Simulation summary

SCAN gives LiTaRuPb (F-43m) a volume of 15.9 Å³/atom.
BEEF-vdW predicts that Al2SeSi (I-42d, tetragonal) (P = 4 GPa) has a volume of 22.6 Å³/atom.
r²SCAN+SOC predicts that ordered W0.6Mo0.4C (P-6m2, hexagonal) has a volume of 10.4 Å³/atom.
DFT (r2SCAN) predicts that CuCd2ScTe4 (Ama2) has a volume of 32.8 Å³/atom.
HSEsol predicts that Na2SiTe4 (P2_1/c, monoclinic) has a volume of 32.0 Å³/atom.
DFT-LDA predicts that Si2Te (Cmcm) (at 8 GPa) has a volume of 21.7 Å³/atom.
DFT (r2SCAN) predicts that Pt6RhZr (P4/mmm, tetragonal) has a volume of 15.7 Å³/atom.
DFT (PBEsol) predicts that ZrTiVN4 (Cmc21) has a volume of 9.8 Å³/atom.
hybrid DFT (HSE06) predicts that N4Nb2VZr (P3m1, trigonal) has a volume of 10.2 Å³/atom.
optB88-vdW gives Bi2GeS2Te2 (Pmm2, orthorhombic) (P = 0.5 GPa) a volume of 31.4 Å³/atom.
r²SCAN+U gives FeIr3O6 (R3, rhombohedral) a volume of 10.8 Å³/atom.
r²SCAN+D3(BJ) predicts that C6H8N10O10 (P-1, triclinic) (biaxially strained by +0.8% in the (010) plane) has a volume of 9.9 Å³/atom. In the lab, unstrained C6H8N10O10 (P-1) shows a volume of 10.11 Å³/atom (173 K, diffraction).
DFT (PBEsol) predicts that HgIn4SeTe2 (P2/m, monoclinic) has a volume of 27.3 Å³/atom.
DFT (r2SCAN) predicts that Ge6Nb (I222, orthorhombic) has a volume of 20.2 Å³/atom.
r²SCAN+rVV10 predicts that FHLi (Fmmm, orthorhombic) has a volume of 8.3 Å³/atom.
vdW-DF-cx predicts that Tm2ZnS4 (Pnma) has a volume of 22.7 Å³/atom. Experimentally, it has a volume of 23.21 Å³/atom (diffraction).
r²SCAN+rVV10 gives As4S8Si (I-4, tetragonal) a volume of 26.1 Å³/atom.
r²SCAN+D3(BJ) predicts that C3O2 (Cmce, orthorhombic) has a volume of 14.3 Å³/atom.
mBEEF gives Al2GaGeLa2 (P-6m2, hexagonal) (biaxially strained by -0.5% in the (0001) plane) a volume of 23.5 Å³/atom.
r²SCAN+SOC predicts that Nb10Sn7 (P-31m) has a volume of 19.6 Å³/atom.
rev-vdW-DF2 predicts that Ge3S4Se4Si (P1, triclinic) has a volume of 25.7 Å³/atom.
TM gives Mg4CdSe5 (R3m) a volume of 26.4 Å³/atom.
DFT (r2SCAN) gives Ga4La3Ni7 (C2/m, monoclinic) a volume of 16.7 Å³/atom.
DFT (r2SCAN) predicts that LiTi2Ta6Nb10C15S6 (P-31m) has a volume of 12.9 Å³/atom.
DFT (r2SCAN) gives AgBaSr (I4mm, tetragonal) a volume of 40.6 Å³/atom.
hybrid DFT (HSE06) gives beta-cristobalite O2Si (I-42d, tetragonal) (biaxially strained by -2.4% in the (100) plane) a volume of 14.7 Å³/atom. As measured, unstrained O2Si (P3221) has a volume of 12.58 Å³/atom (298 K, diffraction).
DFT (r2SCAN) gives ordered Ta0.5Nb2.5Ir (P-4m2, tetragonal) a volume of 17.1 Å³/atom.
SevenNet-l3i5 (machine-learned potential) gives PS2Y3 (Immm, orthorhombic) a volume of 21.9 Å³/atom.
r²SCAN+rVV10 predicts that CdAl3Sb5 (P63/mmc) has a volume of 27.0 Å³/atom.
hybrid DFT (HSE06) predicts that Sr2CoGe (R3m) (-1% uniaxial strain along [0001]) has a volume of 30.4 Å³/atom.
PET-OMat-S (machine-learned potential) predicts that Ag2CuS4Sn (I-42m, tetragonal) has a volume of 22.6 Å³/atom.
SCAN predicts that AlBr5Cs2 (P4/mmm, tetragonal) has a volume of 38.3 Å³/atom.